DFT results

| Crystal | Space group | Case | Theory | Remark | Result | experiment |
|---|---|---|---|---|---|---|
| Sc3IBr7 | Cm | - | HSE06 hybrid DFT | - | maximum absolute local magnetic moment on Sc (atomic-sphere integration) 0.23 Bohr magnetons | - |
| Rb₂RuF₈ | C2/m, monoclinic | - | r2SCAN meta-GGA | - | average Bader volume per Rb atom 26.2 Å3; average Bader volume per Ru atom 9.3 Å3; average Bader volume per F atom 16.8 Å3 | - |
| HfW₃C₂As₂ | P3m1, trigonal | constrained to the HfTa₃C₂As₂ lattice | HSE06 hybrid DFT | - | calculated VBM–CBM gap 0.0 eV | - |
| SmAgUO₅ | Cc, monoclinic | - | r2SCAN meta-GGA | - | cell volume per atom 16 Å³/atom | - |
| calcium hydride iodide | P4/nmm, tetragonal | electrons | r2SCAN + SOC | - | peak relaxation-time-normalized power factor at 300 K 6.7 ×10¹⁰ W/(m K² s); peak relaxation-time-normalized power factor at 600 K 26 ×10¹⁰ W/(m K² s); peak relaxation-time-normalized power factor at 900 K 49 ×10¹⁰ W/(m K² s) | - |
| Bi5Nb2O12 | C2/m | - | r2SCAN meta-GGA | - | magnetic moment per atom 0.0 μB per atom | - |
| HfPd₃In₂ | Cmmm, orthorhombic | - | r2SCAN meta-GGA | - | bulk modulus B 132 GPa | - |
| cubic Laves phase TaCo₂ | - | dilute Cu solute | r2SCAN meta-GGA | it replaces Ta | dissolution energy at saturation 0.09 eV; solute misfit volume -5.0 Å³ per solute atom | - |
| GeTa(PO₄)₃ | R3c, rhombohedral | - | r2SCAN shifted to the HSE06 gap | - | refractive index in the long-wavelength limit 1.68; optical dielectric constant 2.83; index of refraction at 589 nm 1.71; birefringence in the long-wavelength limit 0.014; optical birefringence at 589 nm 0.016; Abbe's number 44 | - |
| RaLaEuZnO₅ | Fmmm, orthorhombic | - | r2SCAN meta-GGA | - | magnetisation μ0M 0.51 T | - |
| calcium titanium oxide | P2₁/c, monoclinic | - | r2SCAN meta-GGA | - | magnitude of e²qQ/h at the Ti site 40.6 MHz; max. NQR freq. (Ti) 8.67 MHz | - |
| TaTi2S2Se4 | Cm | - | r2SCAN+D3(BJ) | - | density of electronic states g(E) within roughly 0.2 eV on either side of the Fermi level 0.424 states/eV per atom | - |
| SrAu9Zn3 | C2/m | - | r2SCAN meta-GGA | - | strontium 4d density of states at the Fermi energy per eV per strontium atom 0.38; gold 5d density of states at the Fermi energy per eV per gold atom 0.074; zinc 3d density of states at the Fermi energy per eV per zinc atom 0.007 | - |
| CdPdH₂F₈ | C2/m, monoclinic | - | r2SCAN+rVV10 shifted to the HSE06 gap | - | refractive index in the long-wavelength limit 1.62; optical dielectric constant 2.64; index of refraction at 589 nm 1.65; birefringence in the long-wavelength limit 0.126; optical birefringence at 589 nm 0.134; Abbe's number 33 | - |
| LiSrBO3 | P21/c | on the r2SCAN structure | r2SCAN0 | - | calculated minimum direct band gap 7.59 eV | - |
| L12 YPd3 | Pm-3m | neutral Pd vacancy | DFT (PBEsol) | - | total magnetic moment difference (cell with one vacancy minus perfect cell) 0.00 Bohr magnetons | - |
| Ag2CoCl4 | I-42m | - | r2SCAN+U+rVV10 | - | magnetic moment at the Co site 2.60 Bohr magnetons; magnetic moment at the Cl site 0.05 Bohr magnetons | - |
| CuAg₂Al | I4/mmm, tetragonal | constrained to the CuAg₂In lattice | HSE06 hybrid DFT | - | wavenumber of the lowest-lying optical phonon at the Brillouin zone centre (negative if imaginary) 46.38 1/cm | - |
| wurtzite CdTe | P63mc | - | optB88-vdW | - | cell volume per atom 37 Å³/atom | CdTe (F-43m): volume 34.01 Å³/atom (diffraction) |
| zinc-blende AlP | F-43m | - | ensemble Monte Carlo (on r2SCAN's valleys corrected by HSE06) | - | electron drift velocity under an applied field of 100 kV/cm 1.50 10⁷ cm/s | - |
| Ba₆RhP₂ | C2/m, monoclinic | - | r2SCAN+rVV10 | - | layer exfoliation energy 31.5 meV Å⁻²; E_exf per atom 192 meV per atom | - |
| Fe₂VSe₄ | C2/m, monoclinic | - | HSE06 hybrid DFT | - | calculated VBM–CBM gap 0.3 eV | - |
| AgBSe2 | C2/c | - | r2SCAN meta-GGA | - | E above hull 85 meV per atom; cohesive energy of the solid 3.63 eV/atom; mass density 6.02 g/cm³ | - |
| Ca₃LaTe₄ | I4/mmm, tetragonal | - | r2SCAN+rVV10 | - | CIELAB lightness L* 48; a* -2; CIELAB b* -12; chroma in the CIE L*a*b* colour space 12 | - |
| CsCl-type LuCd | - | - | r2SCAN meta-GGA | - | formation energy from the elements -0.3 eV/atom | - |
| scheelite-type BaWO4 | I41/a | Ta on W's site | HSE06 hybrid DFT | further charges may be stable | (+/-) thermodynamic transition level above the valence band edge 1.66 eV; (+/-) thermodynamic transition level below the conduction band edge 4.65 eV | - |
| TiH₂ (101) [I4/mmm]/BAs (110) [F4̄3m] interface | - | - | r2SCAN+rVV10 | this method failed a lab check: work of separation | work of separation 1.34 J/m^2 | - |
| NZP-type rubidium zirconium phosphate | - | Al_Zr defect | r2SCAN with HSE06 band edges | further charges may be stable | unpaired-spin count for q = 0 1; unpaired-spin count for q = -1 0.00 | - |
| Pd₂RhSn | P4/mmm, tetragonal | 119Sn Mössbauer spectrum | r2SCAN meta-GGA | - | isomer shift at Sn nuclei (CaSnO₃ or SnO₂ standard) 1.56 mm/s; Sn quadrupole splitting -0.31 mm/s; electric field gradient (EFG) Vzz at tin nuclei 3.73 ×10²¹ V/m²; ηQ(Sn) 0.00 | - |
| TaNbO₄ | C2/m, monoclinic | - | r2SCAN meta-GGA | - | calculated Eg^dir (with SOC) 0.63 eV | - |
| CuPdSe2 | Pmna | - | r2SCAN meta-GGA | - | unscreened Drude ħω_p 3.04 eV; smallest principal value of unscreened ħω_p 2.28 eV; lowest plasmon frequency 17.57 eV; percentage of solar radiation absorbed by an opaque slab 59 %; daylight transmittance of a 10 nm film 37 %; energy width ΔE of the hyperbolic window 0.00 eV | - |
| KLiIn₂O₄ | Cmcm, orthorhombic | - | r2SCAN shifted to the HSE06 gap | - | refractive index in the long-wavelength limit 1.94; optical dielectric constant 3.77; index of refraction at 589 nm 2.01; birefringence in the long-wavelength limit 0.016; optical birefringence at 589 nm 0.012; absorption threshold for vertical transitions at α = 1 μm⁻¹ 2.91 eV | - |